r²SCAN+rVV10 gives CuAuBi [P-3m1, No. 164] a density of states at the Fermi energy of 0.31 per eV per atom.
DFT-HSE06 predicts that the bismuth self-interstitial in BiSb3Te6 [R-3m, No. 166] has an E(3+/2+) - E_VBM of 0.52 eV and an E_CBM - E(3+/2+) of 0.00 eV.
r²SCAN+U gives Yb2V2O7 [Fd-3m, No. 227] a spin polarization at the Fermi level of -100 %.
HSE06 + SOC gives mobile holes (h⁺) in LiBaAlF6 [P21/c, No. 14] (remark: The holes are so heavy that they may hop rather than move in bands, which the calculation assumes) a S (300 K, doping 1e+18 cm⁻³) of 844 μV/K, a S (300 K, doping 1e+19 cm⁻³) of 646 μV/K, a S (300 K, doping 1e+20 cm⁻³) of 447 μV/K and a S (300 K, doping 1e+21 cm⁻³) of 249 μV/K.
DFT-r2SCAN gives HfTa2Nb3 [P4/mmm, No. 123] a hyperbolic spectral bandwidth Δ(ħω) of 0.00 eV and an average interband dielectric loss factor ε″ over the 800–2500 nm band of 35.
DFT-r2SCAN gives the (0001) facet of RuNb3S6 [P6322, No. 182] (top layer half a layer of Ru, then 3 S) a surface energy per unit area of 0.92 J m⁻².
r²SCAN+U predicts that Li2FeF6 [P42/mnm] has a Bader volume averaged over Li sites of 2.9 Å³, a Bader volume averaged over Fe sites of 6.3 Å³ and a Bader volume averaged over F sites of 13.6 Å³.
r²SCAN with hybrid band edges predicts that a-Al0.9Ge0.1O1.55 on top of Ge (remark: a learned potential made the glass; this method failed its lab check) has an electron barrier height of 2.369 eV and a hole barrier height of 4.023 eV.
DFT-r2SCAN predicts that Pt8Te [I4/mmm, No. 139] has a reflectance (λ = 450 nm) of 67 %, a reflectance (λ = 550 nm) of 69 %, a reflectance (λ = 633 nm) of 72 % and a reflectance (λ = 650 nm) of 73 %.
DFT-HSE06 gives PtPd2Au [P4/mmm, No. 123] (+3% biaxial strain parallel to (001), zero out-of-plane strain) a calculated energy gap of 0.00 eV.
DFT-PBEsol predicts that BaSrPtZn [R3m] has a calculated energy gap of 0.00 eV.
r²SCAN+rVV10 shifted to the HSE06 gap predicts that CsRbAu2ZrTe4 [P2] has a refractive index along the b axis at 589 nm of 3.23, an a-axis refractive index at 589 nm of 3.28 and a refractive index at 589 nm normal to the ab plane of 3.32.
r²SCAN+rVV10 gives Fm-3m HfO2(111) on P63mc GaN(0001)B, fit 3 a work per unit area to separate the interface into two free surfaces of 3.15 J m⁻², a shortest distance across the interface of 1.93 Å and an interface dipole of -0.798 eV.
DFT (LDA) predicts that Sc2Mn4SiGeC2 [Amm2, No. 38] has a magnetization M of 0.56 Bohr magnetons per atom.
DFT (LDA) gives CsK2TlCl4 [P2/m] a mh* (harmonic average over directions) of 1.380 mₑ.
r²SCAN + SOC gives MoCo2Zn2 [Cmmm, No. 65] a magnetic anisotropy constant K of 0.53 MJ/m³ and a MAE of 0.11 meV per magnetic atom.
r²SCAN+rVV10 gives MgInSb [Pnma, No. 62] a vibrational Helmholtz energy A_vib at 50 K of 20 meV/atom, a vibrational Helmholtz energy A_vib at 100 K of 12 meV/atom, a vibrational Helmholtz energy A_vib at 200 K of -17 meV/atom, a vibrational Helmholtz energy A_vib at 298 K of -58 meV/atom, a vibrational Helmholtz energy A_vib at 600 K of -228 meV/atom and a vibrational Helmholtz energy A_vib at 1000 K of -513 meV/atom.
DFT-r2SCAN gives MnNi12Sb3 [P4/mmm, No. 123] a magnetization of 0.39 T and a spin polarization at the Fermi level of 12 %.
r²SCAN+rVV10 gives Ti2NbTe6 [C2/m, No. 12] an absolute local spin moment on Nb including SOC of 0.29 μ_B.
r²SCAN+rVV10 gives PdTe2 (palladium ditelluride) [Cmc21, No. 36] a C11 of 100 GPa, a C12 of 49.4 GPa, a C13 of 29.2 GPa, a C22 of 101 GPa, a C23 of 29.2 GPa and a C33 of 55.0 GPa.
DFT-r2SCAN predicts that Au3Sn2Si [C2/c, No. 15] has a reflectance (λ = 450 nm) of 57 %, a reflectance (λ = 550 nm) of 62 %, a reflectance (λ = 633 nm) of 64 % and a reflectance (λ = 650 nm) of 64 %.
DFT-r2SCAN predicts that Nb6Ga2C [I4/mmm] has a V/N of 16.3 Å3/atom.
r²SCAN+rVV10 predicts that ZrTeS [R3m, No. 160] has a threshold photon energy ħω_ib for interband absorption of 0.50 eV, a solar absorptivity of the opaque material of 60 %, a T_vis of a 10 nm film of 49 %, a hyperbolic spectral bandwidth Δ(ħω) of 0.00 eV and an average interband dielectric loss factor ε″ over the 800–2500 nm band of 9.4.
DFT-PBEsol gives the (001) surface of KNO2 [P21/c] (6.7 Å film) a conduction band minimum below the vacuum level of 2.54 eV.
DFT-r2SCAN predicts that LaCoAl4 [Cmcm, No. 63] has a reflectance trough wavelength of 660 nm and a R at the reflectance dip of 53 %.
r²SCAN+rVV10 gives Sn0.63Ge0.27Zn0.1O1.9 glass (remark: a learned potential made the glass) a phonon heat capacity Cv(100 K) in the harmonic approximation of 0.173 J/(g K), a phonon heat capacity Cv(150 K) in the harmonic approximation of 0.256 J/(g K), a phonon heat capacity Cv(200 K) in the harmonic approximation of 0.321 J/(g K), a phonon heat capacity Cv(250 K) in the harmonic approximation of 0.371 J/(g K), a phonon heat capacity Cv(300 K) in the harmonic approximation of 0.409 J/(g K) and a phonon heat capacity Cv(400 K) in the harmonic approximation of 0.458 J/(g K).
r²SCAN+rVV10 gives Cs2La2PaSe6 [C2/m, No. 12] an absolute local spin moment on Pa including SOC of 0.87 μ_B and a total spin magnetization with SOC of 0.93 μB per formula unit.
r²SCAN+U+rVV10 predicts that (NH4)2MnCl4·2H2O [I-42m, No. 121] has a convex hull distance ΔE_hull of 0.0 meV/atom and a density of 2.01 g/cc. When (NH4)2MnCl4(H2O)2 (K2CuCl4(H2O)2 type, tetragonal, P42/mnm) is measured, the density is 1.906 g/cm³ (X-ray density).
r²SCAN+U gives CaCr2O6 [C2/m, No. 12] a Pugh's ratio B/G of 1.30, a longitudinal wave speed cL of 4.97 km/s, a transverse sound velocity of 3.07 km/s, a mean acoustic wave velocity of 3.38 km/s, a Debye temperature of 416 K and a minimum lattice contribution to the thermal conductivity of 1.1 W/mK.
r²SCAN+rVV10 predicts that InSn5Se6 [C2/m, No. 12] has a density of states at the Fermi energy of 0.27 per eV per atom.
r²SCANh gives X1 phase yttrium monosilicate a V/N of 12.4 Å3/atom. Experimentally, Y2SiO5 (C2/c) has a volume of 13.83 Å³/atom (diffraction).
DFT-HSE06 gives BeHg2Zn2Se5 [I-4m2, No. 119] a calculated Eg (direct) of 1.347 eV.